A neutral vacancy on the phosphorus sublattice in BaScP₂O₈ (space group P3̄m1) (periodic cell with 36 atoms) was studied in hybrid DFT (HSE06), where its near-Fermi-level density of states (DOS, window half-width ≈ 0.4 eV) equals 0.281 states/eV per atom.
C11H11F3O4 (space group C2) was studied in r2SCAN+rVV10, where its calculated band gap equals 4.08 eV.
Within phonons at Γ and the response to a field (r2SCAN+rVV10), SnGeTe2 (space group R3m) (temperature: 600, bands: hse06, carriers: electrons, doping: 19) is found to have a relative permittivity εr (static, AMSET input) of 157.6 and an effective polar optical phonon energy of 17 meV.
CuSe (space group P21/c) was studied in r2SCAN+rVV10, where its bulk modulus equals 57 GPa.
SrAu2Sn (space group P63/mmc) was studied in DFT (r2SCAN), where its unscreened Drude ħω_p equals 5.55 eV, its minimum unscreened plasma energy over polarizations equals 2.71 eV, its lowest plasmon frequency equals 9.11 eV, its Q_LSP (−ε′/ε″) at 633 nm equals 0.73, its fraction of incident sunlight absorbed by an opaque specimen equals 36 % and its visible light transmission (VLT) through a 10 nm film equals 46 %.
LaCuSeTe (space group R3̄m) was studied in DFT-PBEsol, where its atomic volume equals 26.1 Å³/atom.
Within PET-OMat-S (machine-learned potential), Nb4CN3 (space group P-3m1) (remark: without LO-TO splitting) is found to have a highest phonon wavenumber at q = 0 (without LO–TO splitting) of 687 1/cm.
Zn₃Ge₇P₆ (space group P4̄2m) was studied in DFT (r2SCAN), where its atomic volume equals 20.6 Å³/atom.
Zn3TeO6 (space group C2/c) was studied in DFT (r2SCAN), where its C11 equals 212 GPa, its C12 equals 95.8 GPa, its C13 equals 92.6 GPa, its C22 equals 255 GPa, its C23 equals 108 GPa and its C33 equals 188 GPa.
ordered In₀.₄Al₀.₆P (space group R3m) was studied in hybrid DFT (HSE06), where its calculated minimum direct energy gap equals 2.596 eV.
A vacancy on the zinc sublattice in ZnRh₂Se₄ (space group Fd3̄m) was studied in r2SCAN with HSE06 band edges (remark: further charges may be stable), where its ε(-/2-) − Ev equals 0.82 eV and its Ec − ε(-/2-) equals 0.51 eV.
BaHBrCl (space group Pm) (-0.5% equibiaxial strain in (001)) was studied in r2SCAN+D4, where its static dielectric constant ε0 equals 7.8.
BaCu₂SnS₄ (space group P3₁21) was studied in DFT (r2SCAN), where its longitudinal e_max equals 0.14 C m⁻², its highest longitudinal piezoelectric charge constant d equals 2.4 pC/N, its largest shear piezoelectric modulus d equals 4.9 pC/N, its abs(dh) equals 0.0 pC/N, its maximum longitudinal piezoelectric voltage coefficient g33* equals 22.8 mV m/N and its max. coupling kt² equals 0.2 %.
Within DFT (r2SCAN), Ni2IrZn (space group Cmmm) is found to have an interband contribution to ε2 at 0.5 eV of 114, an interband contribution to ε2 at 0.75 eV of 52, an interband contribution to ε2 at 1 eV of 37, an interband contribution to ε2 at 1.25 eV of 35, an interband contribution to ε2 at 1.5 eV of 30 and an interband contribution to ε2 at 2 eV of 20.
As measured, Ti on CdS has a Schottky barrier for electrons of 0.84 eV (300 K, n-type; average where reported values spread). CdS(101̄0) contacted by Ti was studied in r2SCAN with HSE06 band edges (remark: this method failed a lab check: a barrier's change between two contacts on one III–V crystal; this method failed a lab check: a barrier's change between two nitrides or other such compounds on Si or Ge), where its ΦBn equals 0.08 eV and its ΦBp equals 2.08 eV.
In the lab, GeO2 (rutile, P42/mnm) shows a band gap of 4.6 eV (single crystal, spectroscopic ellipsometry). α-PbO2-type GeO₂ was studied in G0W0 with spin-orbit coupling, where its calculated band gap equals 4.71 eV.
When Cu2O (cuprite, Pn-3m) is measured, the band gap is 2.2 eV. Within GW (G0W0@r2SCAN), Cu₂O (space group Fd3̄m) is found to have a calculated band gap of 3.11 eV.
Within DFT (r2SCAN), Sr₂IrAgN (space group P4/mmm) is found to have an enthalpy of formation of -0.58 eV/atom.
Y₂ScIrGa₃SnGe (space group Pm) was studied in DFT-PBEsol, where its atomic volume equals 19.4 Å³/atom.
Mo₃SeCl₇ (space group P3m1) was studied in r2SCAN+U+rVV10, where its Weiss temperature equals -21 K.
P substituting for N (next to 6 Ta) in Ta3MoN2 (space group P3m1) (1 in 8) was studied in DFT-PBEsol, where its near-Fermi-level density of states (DOS, window half-width ≈ 0.4 eV) equals 0.544 states/eV per atom.
Within HSE06+D3, TeAsCl (space group P6₃mc) (uniaxial [11̄00] strain of +2.4%) is found to have a lowest zone-centre optic mode frequency (negative when imaginary) of 19.19 1/cm.
Zr4PdPt (space group P4/mmm) was studied in hybrid DFT (HSE06), where its bulk modulus equals 137 GPa.
Y₂CuAu (space group Fm3̄m) was studied in DFT (r2SCAN), where its bulk modulus equals 86 GPa.